Simulation summary

formula; space group; system; observed; functional; result
collapsed tetragonal CaFe2As2; I4/mmm; -; -; PBEsol; "linear CTE α_avg (300 K) 12.31 ×10⁻⁶ K⁻¹; overall Grueneisen parameter (T = 300 K) 1.523; heat capacity at 300 K under constant pressure 117.30 J/(mol K); 298.15 K entropy 139.40 J/(mol K)"
CuAl; P-6m2; -; "CuAl (body-centred orthorhombic): linear thermal expansion coefficient 11.9 10⁻⁶/K; CuAl (C2/m): linear thermal expansion coefficient 11.9 10⁻⁶/K, heat capacity 48.2 J/(mol K) (298 K)"; PBEsol; "lowest Γ-point phonon frequency excluding acoustic modes (imaginary reported as negative) 179.8 cm⁻¹; linear CTE α_avg (300 K) 16.99 ×10⁻⁶ K⁻¹; linear thermal expansivity normal to the c-axis at 300 K 21.24 ×10⁻⁶ K⁻¹; linear thermal expansion coefficient parallel to the c axis at 300 K 8.503 ×10⁻⁶ K⁻¹; overall Grueneisen parameter (T = 300 K) 2.133; heat capacity at 300 K under constant pressure 47.48 J/(mol K)"
hexagonal YbZnSn; P6₃mc, No. 186; element: Zn; -; r2SCAN, harmonic; "first phonon band gap edge ratio from r2SCAN (upper/lower, 1 when there is no gap) 1.1; r2SCAN zero-point vibrational energy 20.5 meV atom⁻¹; vibrational entropy S_vib at 298 K (r2SCAN) 129.6 J/(mol K); Zn phonon band center from r2SCAN 129 cm⁻¹; mean force constant of Zn (r2SCAN) 71 N/m; r2SCAN rms vibrational amplitude of Zn per Cartesian direction at 0 K 0.0487 Å"
cubic GaB₃P₄; P4̄3m, No. 215; -; -; PET-OMAD-S (machine-learned potential); "linear CTE α_avg (300 K) 3.809 ×10⁻⁶ K⁻¹; overall Grueneisen parameter (T = 300 K) 0.726; heat capacity at 300 K under constant pressure 139.44 J/(mol K); 298.15 K entropy 117.12 J/(mol K)"
InAlSb2; P-4m2; -; -; PET-OMAD-S (machine-learned potential); "lowest Γ-point phonon frequency excluding acoustic modes (imaginary reported as negative) 51.79 cm⁻¹; linear CTE α_avg (300 K) -0.064 ×10⁻⁶ K⁻¹; overall Grueneisen parameter (T = 300 K) -0.007; heat capacity at 300 K under constant pressure 94.12 J/(mol K); 298.15 K entropy 154.80 J/(mol K)"
cubic Ca₄Rh₆TlP₆; Im3̄m, No. 229; -; -; a learned potential, quasi-harmonic to first order, at constant pressure, on a structure that the potential relaxed and DFT didn't; constant-pressure heat capacity at 300 K from a machine-learning potential 394 J/(mol K)
TaGa3; I4/mmm; -; -; PBEsol; 298.15 K entropy 137.60 J/(mol K)
wurtzite gallium antimonide (GaSb); -; -; GaSb (F-43m): standard entropy 76.1 J/(mol K) (298 K); PBEsol; 298.15 K entropy 77.90 J/(mol K)
trigonal NdAl₂Ge₂; P3̄m1, No. 164; -; -; PBEsol, harmonic, at constant volume; PBEsol harmonic phonon heat capacity CV at 298 K 115.5 J/(mol K)
Li4Co3Ti2O9; C2/m; -; -; harmonic phonons (r2SCAN+U, with PBEsol+U's Born charges); "ratio of upper to lower edge of the lowest phonon band gap (r2SCAN+U, 1 if no gap) 1; r2SCAN+U ZPE 66.3 meV atom⁻¹; phonon entropy at 298 K calculated with r²SCAN+U 308 J/(mol K); r2SCAN+U harmonic constant-volume heat capacity at 298 K 347 J/(mol K)"
InTe; Fm-3m; -; InTe (I4/mcm): heat capacity 50.68 J/(mol K) (298.15 K, adiabatic calorimetry), standard entropy 105.7 J/(mol K) (298 K); PBEsol; "linear CTE α_avg (300 K) 19.86 ×10⁻⁶ K⁻¹; overall Grueneisen parameter (T = 300 K) 2.044; heat capacity at 300 K under constant pressure 51.64 J/(mol K); 298.15 K entropy 99.84 J/(mol K)"
BaRh2Si2; I4/mmm; -; -; PET-OMAD, quasi-harmonic to first order, at constant pressure, on a structure that the potential relaxed and DFT didn't; constant-pressure heat capacity at 300 K from a machine-learning potential 115.0 J/(mol K)
MgNiH3; Pm-3m; element: H; -; PBEsol, harmonic; "edge ratio ν_high/ν_low of the lowest-frequency vibrational band gap calculated with PBEsol (1 if no gap opens) 1.75; ZPE (PBEsol) 112.8 meV atom⁻¹; vibrational contribution to the entropy at T = 298 K from DFT-PBEsol 76.0 J/(mol K); PBEsol harmonic phonon heat capacity CV at 298 K 74.5 J/(mol K); normalized first moment of the H partial phonon DOS (PBEsol) 890 cm⁻¹"
Tb2RuIn; Fm-3m; -; -; a learned potential, quasi-harmonic to first order, at constant pressure, on a structure that the potential relaxed and DFT didn't; constant-pressure heat capacity at 300 K from a machine-learning potential 99.2 J/(mol K)
trigonal KNa₂I₃O₉; P3c1, No. 158; element: K; -; a learned potential, harmonic, at constant volume, on a structure that the potential relaxed and DFT didn't; harmonic heat capacity at 298 K by a learned potential 302 J/(mol K)
Ta2WRu; Fm-3m; -; -; PBEsol, harmonic; "edge ratio ν_high/ν_low of the lowest-frequency vibrational band gap calculated with PBEsol (1 if no gap opens) 1; ZPE (PBEsol) 30.1 meV atom⁻¹; vibrational contribution to the entropy at T = 298 K from DFT-PBEsol 131.2 J/(mol K)"
face-centered cubic lead (Pb); -; -; linear thermal expansion coefficient 28.9 10⁻⁶/K (fcc, 298 K), heat capacity 26.9 J/(mol K) (at STP), standard entropy 64.81 J/(mol K) (cubic, 298 K); PBEsol; "linear CTE α_avg (300 K) 22.86 ×10⁻⁶ K⁻¹; heat capacity at 300 K under constant pressure 26.38 J/(mol K); 298.15 K entropy 62.38 J/(mol K)"
rhombohedral ordered PbBr₀.₅Cl₁.₅; R3m, No. 160; temperature: 300; -; self-consistent phonons (a learned potential corrected by PBEsol, on DFT's structure as the potential relaxed it when warm); "SCPH phonon free energy at 300 K using a machine-learned potential corrected to PBEsol -68.5 meV atom⁻¹; phonon entropy Sph (300 K, SCPH, PBEsol-corrected machine-learning force field) 141.3 J/(mol K); onset temperature of dynamic stability by SCPH using a PBEsol-corrected machine-learning potential 0.0 K"
Zn2STe; P3m1; -; -; PBEsol; "lowest Γ-point phonon frequency excluding acoustic modes (imaginary reported as negative) 47.87 cm⁻¹; linear CTE α_avg (300 K) 8.068 ×10⁻⁶ K⁻¹; linear thermal expansivity normal to the c-axis at 300 K 9.997 ×10⁻⁶ K⁻¹; linear thermal expansion coefficient parallel to the c axis at 300 K 4.210 ×10⁻⁶ K⁻¹; overall Grueneisen parameter (T = 300 K) 0.869; heat capacity at 300 K under constant pressure 94.48 J/(mol K)"
SbBO3; P21/c; -; -; a learned potential, harmonic, on a structure that the potential relaxed and DFT didn't; "upper-to-lower edge frequency ratio of the lowest phonon band gap (machine-learning potential, 1 if no gap) 1.11; zero-point vibrational energy (ZPVE) from a machine-learning interatomic potential 95.9 meV atom⁻¹; MLIP vibrational entropy S_vib at 298 K 92.5 J/(mol K)"
B1 rubidium chloride (RbCl); -; -; linear thermal expansion coefficient 35.5 10⁻⁶/K (rocksalt, 293 K), Grüneisen parameter 1.53 (298.15 K, thermodynamic), heat capacity 52.4 J/(mol K) (298.15 K, evaluated compilation), standard entropy 96 J/(mol K) (cubic, 298 K); PBEsol; "linear CTE α_avg (300 K) 37.13 ×10⁻⁶ K⁻¹; overall Grueneisen parameter (T = 300 K) 1.603; heat capacity at 300 K under constant pressure 51.62 J/(mol K); 298.15 K entropy 95.06 J/(mol K)"
fcc ruthenium (Ru); -; -; "Ru (P63/mmc): heat capacity 24.1 J/(mol K) (298.15 K, evaluated compilation); Ru (close-packed hexagonal, P63/mmc): standard entropy 6.82 cal/(mol K); Ru (hcp, P63/mmc): linear thermal expansion coefficient 6.4 10⁻⁶/K"; PET-OMAD-S (machine-learned potential); "linear CTE α_avg (300 K) 7.358 ×10⁻⁶ K⁻¹; overall Grueneisen parameter (T = 300 K) 2.472; heat capacity at 300 K under constant pressure 23.89 J/(mol K); 298.15 K entropy 30.31 J/(mol K)"
cubic Laves phase SrPd2; Fd-3m; -; -; PET-OMAD-S (machine-learned potential); "lowest Γ-point phonon frequency excluding acoustic modes (imaginary reported as negative) 81.59 cm⁻¹; linear CTE α_avg (300 K) 12.01 ×10⁻⁶ K⁻¹; overall Grueneisen parameter (T = 300 K) 1.585; heat capacity at 300 K under constant pressure 73.92 J/(mol K); 298.15 K entropy 123.18 J/(mol K)"
hexagonal Hf₆PtAl₂; P6̄2m, No. 189; -; -; PBEsol, quasi-harmonic to first order, at constant pressure, with the electrons' part, if any; constant-pressure heat capacity at 300 K calculated with PBEsol 222.3 J/(mol K)